{"formula": "rock-salt AgBr", "case": "at a pressure of 8 GPa", "measured": "AgBr (Fm-3m) at ambient pressure: shear modulus 8.8 GPa, Young's modulus 24.7 GPa, C12 33 GPa (single crystal, 293 K, ultrasonic); AgBr (NaCl structure, Fm-3m) at ambient pressure: C11 56 GPa; AgBr (bromyrite, Fm-3m) at ambient pressure: C44 7.2 GPa (single crystal, 299 K)", "xc": "PBEsol", "Hill shear modulus [GPa]": 12.51, "Young's modulus (Voigt–Reuss–Hill average) [GPa]": 35.92, "stiffness matrix element C11 [GPa]": 154.9, "stiffness matrix element C12 [GPa]": 61.73, "stiffness matrix element C44 [GPa]": 2.90}
{"formula": "Nb", "sg": "Im3̄m", "measured": "shear modulus 36.7 GPa (bcc), Young's modulus 104.9 GPa (bcc), C11 246 GPa (single crystal, 300 K), C12 134 GPa (single crystal, 300 K), C44 28.7 GPa (bcc, 298 K), Poisson's ratio 0.38 (bcc, 293 K)", "xc": "PBE", "Hill shear modulus [GPa]": 30.86, "Young's modulus (Voigt–Reuss–Hill average) [GPa]": 87.34, "stiffness matrix element C11 [GPa]": 251.2, "stiffness matrix element C12 [GPa]": 131.3, "stiffness matrix element C44 [GPa]": 19.12, "Hill-averaged Poisson ratio": 0.415}
{"formula": "Ti₂ScN", "sg": "P6₃/mmc", "xc": "PET-OMat-S (machine-learned potential)", "Hill shear modulus [GPa]": 49.64, "Young's modulus (Voigt–Reuss–Hill average) [GPa]": 129.0, "stiffness matrix element C11 [GPa]": 204.5, "stiffness matrix element C12 [GPa]": 73.14, "stiffness matrix element C13 [GPa]": 49.32, "stiffness matrix element C33 [GPa]": 212.4}
{"formula": "WMoCo6", "sg": "P-6m2", "xc": "PET-OMat-S (machine-learned potential)", "Hill shear modulus [GPa]": 131.6, "Young's modulus (Voigt–Reuss–Hill average) [GPa]": 334.2, "stiffness matrix element C11 [GPa]": 432.5, "stiffness matrix element C12 [GPa]": 166.0, "stiffness matrix element C13 [GPa]": 129.5, "stiffness matrix element C33 [GPa]": 461.0}